First-principles data

α-sodium carbonate was studied in r2SCAN, where its volume per atom equals 12.0 Å³/atom. In experiments on Na2CO3 (C2/m), the volume is 11.52 Å³/atom (diffraction). RbLuSn2O6 (space group C2/m, monoclinic) was studied in r2SCAN+rVV10, where its volume per atom equals 15.6 Å³/atom. Within r2SCAN, AlB4O6N (space group P63mc) is found to have a volume per atom of 7.5 Å³/atom. Within PET-MAD-S 1.6 (machine-learned potential), D022 TaAl3 (space group I4/mmm) (at 6 GPa) is found to have a volume per atom of 15.0 Å³/atom. In experiments on TaAl3 (I4/mmm) at ambient pressure, the volume is 15.75 Å³/atom (293 K, diffraction). LiCu2TaO4 (space group C2/c, monoclinic) was studied in r2SCAN, where its volume per atom equals 11.7 Å³/atom. Within r2SCAN, lithium tetrafluoroborate (space group C2221, orthorhombic) is found to have a volume per atom of 12.9 Å³/atom. Measurements on LiBF4 (P3121) find a volume of 12.67 Å³/atom (200 K, diffraction). BiIrTe (space group P213) was studied in r2SCAN, where its volume per atom equals 23.6 Å³/atom. sphalerite-type cadmium selenide (ε_biax = -1% in the (001) plane) was studied in PET-OMAD-S (machine-learned potential), where its volume per atom equals 28.0 Å³/atom. In experiments on unstrained CdSe (P63mc), the volume is 28.05 Å³/atom (diffraction). YNbC2 (space group P-6m2, hexagonal) was studied in r2SCAN, where its volume per atom equals 13.6 Å³/atom. Within PET-MAD-S 1.6 (machine-learned potential), B1 magnesium oxide is found to have a volume per atom of 9.3 Å³/atom. Experiment gives it a volume of 9.28 Å³/atom (77 K, diffraction). Within r2SCAN, KLiMoO4 (space group Cc) is found to have a volume per atom of 16.9 Å³/atom. Within MACE-MPA-0 (machine-learned potential), Ti2PtAl (space group P4/mmm, tetragonal) is found to have a volume per atom of 16.0 Å³/atom. Within r2SCAN, KPtC3Sb (space group P-3m1, trigonal) is found to have a volume per atom of 18.2 Å³/atom. Zr2Ni (space group I4/mcm, tetragonal) (-1.2% [100] uniaxial strain) was studied in PBEsol, where its volume per atom equals 17.7 Å³/atom. As measured, unstrained Zr2Ni (I4/mcm) has a volume of 18.47 Å³/atom (diffraction). Within r2SCAN, Y3Ni2Si3 (space group Cmcm, orthorhombic) is found to have a volume per atom of 18.2 Å³/atom. Within r2SCAN, TiAgGa2 (space group P3m1, trigonal) is found to have a volume per atom of 17.0 Å³/atom. ordered W0.5Mo0.5 (space group P21/m, monoclinic) was studied in EAM (force field), where its volume per atom equals 15.8 Å³/atom. Ba (space group Fm-3m) was studied in revPBE, where its volume per atom equals 56.2 Å³/atom. In experiments on Ba (Im-3m), the volume is 63.44 Å³/atom (300 K, diffraction). Within PBE, Cs2Se3 (space group Cmc21, orthorhombic) is found to have a volume per atom of 40.7 Å³/atom. As measured, Cs2Se3 (Cmc21) has a volume of 37.86 Å³/atom (diffraction). Within r2SCAN+rVV10, YbTh (space group Pm-3m, cubic) is found to have a volume per atom of 31.0 Å³/atom. SrBi (space group Fm-3m, cubic) was studied in r2SCAN, where its volume per atom equals 40.2 Å³/atom. Within PBEsol, B3SbAs2 (space group Imm2) is found to have a volume per atom of 15.0 Å³/atom. Within LDA, carbon (space group R-3m, rhombohedral) (ε_biax = -1% in the (0001) plane) is found to have a volume per atom of 8.7 Å³/atom. Measurements on unstrained C (Fd-3m) find a volume of 5.67 Å³/atom (303 K, diffraction). BN (space group F-43m) was studied in PBE+D3, where its volume per atom equals 5.9 Å³/atom. As measured, it has a volume of 5.91 Å³/atom (diffraction). Ruddlesden-Popper Sr2SnO4 (space group I4/mmm) was studied in B3LYP, where its volume per atom equals 15.2 Å³/atom. α-LiAlSi2O6 was studied in r2SCAN, where its volume per atom equals 9.7 Å³/atom. As measured, it has a volume of 9.76 Å³/atom (298 K, diffraction). Within r2SCAN, sodium hydroxide (space group Pbcm, orthorhombic) is found to have a volume per atom of 9.5 Å³/atom. In experiments on NaOH (P21/m), the volume is 10.98 Å³/atom (diffraction). Within r2SCAN+rVV10, tin(II) bromide (space group Pnma, orthorhombic) is found to have a volume per atom of 32.9 Å³/atom. 2H-germanium was studied in PBE, where its volume per atom equals 24.1 Å³/atom. Measurements on Ge (Fd-3m) find a volume of 22.63 Å³/atom (298 K, diffraction). Within r2SCAN+rVV10, Cs3SbS2F4 (space group Pc, monoclinic) is found to have a volume per atom of 26.3 Å³/atom. GaAl2N3 (space group I-4m2, tetragonal) was studied in r2SCAN, where its volume per atom equals 10.7 Å³/atom. 2H-aluminum nitride (+1.5% [11-20] uniaxial strain) was studied in MEAM (force field), where its volume per atom equals 10.5 Å³/atom. As measured, unstrained AlN (P63mc) has a volume of 10.43 Å³/atom (diffraction).